Simulation summary

tetragonal cobalt thiogallate (CoGa₂S₄) [I4̄] by DFT-HSE06 → computed energy band gap 3.10 eV
orthorhombic Ba₃GeAlSn₂ [Imm2], uniaxial strain ε = -1.5% along [100] by HISS → computed energy band gap 0.00 eV
In2HfSiO7 [Cm], -0.8% uniaxial strain along [001] by GW (G0W0 from HSE06) → computed energy band gap 5.23 eV
triclinic C₇H₈O₉PbS [P1̄] by DFT-HSE06 → computed energy band gap 4.27 eV
cubic Ba₃PbO₅ [P4̄3m] by evGW0@r2SCAN → computed energy band gap 1.91 eV
monoclinic stannous oxalate (SnC₂O₄) [C2/c] by GW (G0W0 from r2SCAN) → computed energy band gap 5.25 eV
tetragonal lanthanum oxytelluride (La₂O₂Te) [I4/mmm] by r2SCAN0 → computed energy band gap 3.71 eV
monoclinic BaSr₃CaO₅ [Cm] by DFT-PBEsol → computed energy band gap 2.50 eV
orthorhombic Cd₃Hg₂Se₄Te [Imm2] by GW (G0W0 from HSE06) → computed energy band gap 0.70 eV
tetragonal BaZrN₂ [P4/nmm] by DFT-HSE06 → computed energy band gap 2.07 eV; vs experiment: band gap 1.97 eV (polycrystal, optical absorption edge)
cubic SrPd₃O₄ [Pm3̄n] by HSE06 with spin-orbit coupling → computed energy band gap 0.24 eV; vs experiment: band gap 0.22 eV (cubic NaPt3O4-type, ceramic, transport measurements)
monoclinic MnRuAs₄ [P2/m] by DFT-r2SCAN → computed energy band gap 0.00 eV
orthorhombic Au₆AlSi [Pmn2₁] by DFT-r2SCAN → computed energy band gap 0.00 eV
trigonal SnHgS₂ [P3m1] by GW (G0W0 from HSE06) → computed energy band gap 1.16 eV
rhombohedral PbSn₂Br₆ [R3̄m] by DFT-HSE06 → computed energy band gap 2.70 eV
tetragonal Y₂TiCoSi₂ [P4̄m2] by DFT-HSE06 → computed energy band gap 0.00 eV
hexagonal Zr₁₂ScAl₅N₆ [P6̄2m] by DFT-PBEsol → computed energy band gap 0.00 eV
orthorhombic CaScGa [Pnma] by DFT-HSE06 → computed energy band gap 0.43 eV
tetragonal Cs₂BaNp₂S₇ [I4/mmm] by DFT-HSE06 → computed energy band gap 1.27 eV
Ag6(PF6)F6 [R-3] by DFT-HSE06 → computed energy band gap 0.00 eV
KLi2SbSe2S2 [Fmm2] by DFT (LDA) → computed energy band gap 1.63 eV
Ba2Mg2SiGe [Pmc21] by DFT-HSE06 → computed energy band gap 0.39 eV
orthorhombic scandium orthotantalate (ScTaO₄) [Cmc2₁] by RS-DDH → computed energy band gap 5.78 eV
orthorhombic RuCoNiSi₆ [Imm2], at a pressure of 6 GPa by r2SCAN+rVV10 → computed energy band gap 0.00 eV